* Tl$_{2}$InI$_{3}$ (thallium indium iodide) [Cmmm]: hybrid DFT (HSE06) theoretical E$_{g}$ (direct) 1.61 eV
* Sr$_{3}$Sc$_{2}$O$_{5}$Cl$_{2}$ [I4/mmm]: hybrid DFT (HSE06) theoretical E$_{g}$ (direct) 6.07 eV
* Ti$_{3}$N$_{4}$ (trititanium tetranitride) [C2/c]: DFT (r2SCAN) theoretical E$_{g}$ (direct) 0.41 eV
* Sr$_{2}$HfSnN$_{4}$ (strontium hafnium tin nitride) [R$\bar{3}$m]: hybrid DFT (HSE06) theoretical E$_{g}$ (direct) 2.56 eV
* zinc-blende MgSe [F-43m]: hybrid DFT (HSE06) theoretical E$_{g}$ (direct) 3.62 eV [lab value: band gap = 4.05 eV (zinc blende, 300 K)]
* cristobalite-type germanium oxide [P4$_{1}$2$_{1}$2]: DFT (r2SCAN) theoretical E$_{g}$ (direct) 4.20 eV [lab value: GeO2 (rutile, P42/mnm): band gap = 4.68 eV (10 K, optical absorption)]
* L-antimony(III) oxide fluoride [Pnma]: r2SCAN+rVV10 theoretical E$_{g}$ (direct) 3.86 eV
* Cs-Sr-Ca-Bi compound Cs$_{2}$SrCaBi$_{2}$ [P2$_{1}$/m]: DFT (r2SCAN) theoretical E$_{g}$ (direct) 1.51 eV
* Gd2Cl7 [P1]: hybrid DFT (HSE06) theoretical E$_{g}$ (direct) 2.26 eV
* Ag$_{3}$BiI$_{6}$ (silver bismuth iodide) [C2]: hybrid DFT (HSE06) theoretical E$_{g}$ (direct) 2.79 eV
* Dy$_{2}$CCl$_{2}$ [P$\bar{3}$m1]: hybrid DFT (HSE06) (remark: 4f levels left out) theoretical E$_{g}$ (direct) 1.56 eV
* Li5NbSi2O9·H2O [P1]: hybrid DFT (HSE06) theoretical E$_{g}$ (direct) 4.45 eV
* KMgP (potassium magnesium phosphide) [P4/nmm]: HSEsol theoretical E$_{g}$ (direct) 2.58 eV, calculated density 2.14 g/cc, energy relative to competing phases -170 meV atom⁻¹
* BaIn$_{2}$PoO$_{6}$ [R3]: hybrid DFT (HSE06) theoretical E$_{g}$ (direct) 4.53 eV, calculated density 7.53 g/cc, energy relative to competing phases 32 meV atom⁻¹
* cubic antiperovskite Ca$_{3}$SbN: r2SCAN+rVV10 theoretical E$_{g}$ (direct) 0.70 eV
* Sr$_{2}$LuTaO$_{6}$ (strontium lutetium tantalum oxide) [P2$_{1}$/c]: hybrid DFT (HSE06) theoretical E$_{g}$ (direct) 5.49 eV